Computed values

r2SCAN run on NaGdGa4 [P-6m2, hexagonal] finished: volume = 20 Å3/atom
AM05 run on ordered In0.5Ga0.5Se [R3m, rhombohedral] finished: volume = 23 Å3/atom
r2SCAN run on ZnS0.969O0.031 [F-43m, cubic], randomly substituted solid solution finished: volume = 19 Å3/atom
HSE06 run on ordered Cs0.2K0.8H [C2/m, monoclinic] finished: volume = 25 Å3/atom
r2SCAN run on PbTiTeO6 [P-31c, trigonal] finished: volume = 14 Å3/atom
r2SCAN+D3(BJ) run on NbSn2Se6 [C2/m, monoclinic] finished: volume = 25 Å3/atom
r2SCAN+U run on dimolybdenum pentoxide [P-1, triclinic] finished: volume = 15 Å3/atom
r2SCAN+SOC run on V6CN5 [Amm2, orthorhombic] finished: volume = 9 Å3/atom
HSE06 run on lanthanum silver oxysulfide [P4/nmm, tetragonal] finished: volume = 19 Å3/atom; vs experiment: volume 18.74 Å³/atom (diffraction)
r2SCAN run on CaSc2Te3 [P-3m1] finished: volume = 28 Å3/atom
r2SCAN run on NiRhSn2 [Pnnm, orthorhombic] finished: volume = 18 Å3/atom
r2SCAN+SOC run on YAu2Si2 [I4/mmm] finished: volume = 18 Å3/atom